With r²SCAN, we obtain for tetragonal Hg1 Ru1 Zr2 (space group P4/mmm) an average volume per atom of 19.5 Å³ per atom. With r²SCAN, we obtain for trigonal Cu2 K1 Na1 Se1 Te1 (space group P3m1) ((1,1) superlattice) an average volume per atom of 24.1 Å³ per atom. With r2SCAN+U, we obtain for monoclinic Cd1 O32 Sr3 V12 (space group C2/m) an average volume per atom of 13.8 Å³ per atom. With r²SCAN, we obtain for tetragonal Co1 Mn4 N4 (space group I4/mmm) an average volume per atom of 9.5 Å³ per atom. Experiment gives unstrained Mo1 Ni4 (I4/m) a volume of 11.66 Å³/atom (diffraction). Calculations on tetragonal Mo1 Ni4 (space group I4/m) (+1.5% biaxial strain parallel to (001)) with HISS yield an average volume per atom of 11.2 Å³ per atom. Calculations on monoclinic Li2 O4 Rb2 Th1 (space group C2/m) (+2.25% biaxial strain parallel to (010)) with rMS-RPBEl (remark: doubtful: the cell isn't fully relaxed) yield an average volume per atom of 17.7 Å³ per atom. With r²SCAN, we obtain for orthorhombic B1 La1 O5 Te1 (space group Pbca) an average volume per atom of 13.7 Å³ per atom. Calculations on cubic Ag1 Na2 Sn1 (space group F$\bar{4}$3m) with r²SCAN yield an average volume per atom of 22.1 Å³ per atom. Calculations on a random alloy of Ni0.25Pd0.75Ge (space group Pnma) with r²SCAN yield an average volume per atom of 15.5 Å³ per atom. With GGA-PBEsol, we obtain for orthorhombic B12 In2 Ti7 (space group Immm) an average volume per atom of 10.2 Å³ per atom. Calculations on trigonal Ac2 F2 Se1 Te1 (space group P$\bar{3}$m1) with GGA-PBEsol yield an average volume per atom of 23.9 Å³ per atom. Experiment gives Na2Si2O5 (P21/c) a volume of 13.09 Å³/atom (diffraction). Calculations on Na2Si2O5 (space group I-4c2) with r²SCAN yield an average volume per atom of 15.8 Å³ per atom. Calculations on cubic Cl6 Fr2 Na1 Np1 (space group Fm$\bar{3}$m) with r2SCAN+U yield an average volume per atom of 33.3 Å³ per atom. Calculations on triclinic Ge1 K2 O1 S2 (space group P$\bar{1}$) with r²SCAN yield an average volume per atom of 25.7 Å³ per atom. Calculations on rhombohedral Ga1 In1 N4 Sc2 (space group R3m) with GGA-PBEsol yield an average volume per atom of 11.1 Å³ per atom. With GGA-PBEsol, we obtain for L12 triiron aluminide an average volume per atom of 11.7 Å³ per atom. Calculations on Ca2Cu3Al9 (space group C2/c) with r²SCAN yield an average volume per atom of 16.8 Å³ per atom. With r²SCAN, we obtain for monoclinic O4 Rh1 Sb1 (space group P2$_1$/c) an average volume per atom of 11.2 Å³ per atom. Calculations on orthorhombic Ir1 Nb1 Pt1 Rh1 (space group Pmmm) with r²SCAN yield an average volume per atom of 14.9 Å³ per atom. With optB88-vdW, we obtain for Ba4Zn3AgGe4 (space group I-42m) an average volume per atom of 26.8 Å³ per atom. Calculations on Ti3VO8 (space group C222) (-0.75% biaxial strain in the (100) plane) with r²SCAN yield an average volume per atom of 11.2 Å³ per atom. Calculations on MgCdSe2 (space group C2/m) with GGA-PBEsol yield an average volume per atom of 21.4 Å³ per atom. With r²SCAN, we obtain for orthorhombic Co6 Cr5 Ru1 (space group Cmmm) an average volume per atom of 11.7 Å³ per atom. With r2SCAN+U+rVV10, we obtain for NiCo2O6 (space group Cmce) an average volume per atom of 9.9 Å³ per atom.